| Crystal | Space group | System | Theory | Cell volume per atom [Å³/atom] | measured |
|---|---|---|---|---|---|
| C<sub>3</sub>H<sub>12</sub>N<sub>12</sub>O<sub>2</sub> | P-1 | - | r2SCAN+rVV10 | 8.6 | volume = 9.06 Å³/atom (200 K, diffraction) |
| Ba<sub>2</sub>SrH<sub>3</sub>O<sub>3</sub>Br<sub>3</sub> | R3 | uniaxial strain ε = +1% along [11-20] | BEEF-vdW | 22.7 | - |